Simulation summary

Ni2RhCu5 intermetallic (space group #12) | r2SCAN meta-GGA | net magnetic moment μ 0.00 μB/atom
CoPt2Ni, (100) film, about 9 Å thick ({110} on the underlying tetragonal axes), with Sn for the outermost Pt | HSE06 hybrid DFT | net magnetic moment μ 0.77 μB/atom
Ta3Ti2CN4 (space group #156) | DFT (PBEsol) | net magnetic moment μ 0.07 μB/atom
ZrTi2Pd4Sb4 (zirconium titanium palladium antimonide) (space group #6) | r2SCAN meta-GGA | net magnetic moment μ 0.00 μB/atom
ZnH8C6O4 (space group #2) | r2SCAN+rVV10 | net magnetic moment μ 0.00 μB/atom
Mn2IrZn2PtAl2 (space group P-4m2) | HSEsol | net magnetic moment μ 1.01 μB/atom
PdNi intermetallic (space group #156), (11-20) slab, 7.9 Å film | r2SCAN meta-GGA | net magnetic moment μ 0.56 μB/atom
BaYMn4P4 (barium yttrium manganese phosphide) (space group #123), at 3 GPa | r2SCAN meta-GGA | net magnetic moment μ 0.79 μB/atom
eta-Mn3N2 (space group I4/mmm), -2.4% uniaxial strain along [001] | r2SCAN+rVV10 | net magnetic moment μ 0.00 μB/atom
NaCuMn2Se3 (space group Cmcm) | r2SCAN meta-GGA | net magnetic moment μ 0.00 μB/atom
L10 NiPt (space group #123), +1.2% biaxial strain in the (100) plane | r2SCAN meta-GGA | net magnetic moment μ 0.64 μB/atom; vs expt.: unstrained Ni0.5Pt0.5 (alloy, Fm-3m): saturation moment per atom = 0.22 μB (average moment per atom)
Ca10AgO2(PO4)6 (space group #147) | r2SCAN meta-GGA | net magnetic moment μ 0.00 μB/atom
tetragonal Ca3Mn2Ge3O12 garnet | r2SCAN+U | net magnetic moment μ 0.00 μB/atom
MgMoF6 (magnesium molybdenum fluoride) (space group #148) | r2SCAN+U | net magnetic moment μ 0.25 μB/atom
PtPdCoNi3 intermetallic (space group #160) | DFT (PBEsol) | net magnetic moment μ 0.73 μB/atom
Cs2VI4Br2 (space group #2) | r2SCAN+U+rVV10 | net magnetic moment μ 0.11 μB/atom
anatase-type tin(IV) oxide (space group #141) | r2SCAN meta-GGA | net magnetic moment μ 0.00 μB/atom
Li4CoFeO6 (lithium cobalt iron oxide) (space group #1) | r2SCAN+U | net magnetic moment μ 0.00 μB/atom
CrCo intermetallic (space group #221) | r2SCAN meta-GGA | net magnetic moment μ 0.75 μB/atom
CsLi2Tl2ScF8 (space group #164) | r2SCAN meta-GGA | net magnetic moment μ 0.00 μB/atom
EuHg (space group R-3m) | PBEsol+D3(BJ)+U | net magnetic moment μ 3.70 μB/atom
GdZnSn intermetallic (space group #194) | r2SCAN meta-GGA | net magnetic moment μ 0.00 μB/atom
CoPt2Cu2 (space group P-3m1), +2.4% uniaxial strain along [0001] | OFR2 | net magnetic moment μ 0.44 μB/atom
DyNiCuSi2 (dysprosium nickel copper silicide) (space group #129) | r2SCAN meta-GGA (remark: 4f moments left out) | net magnetic moment μ 0.00 μB/atom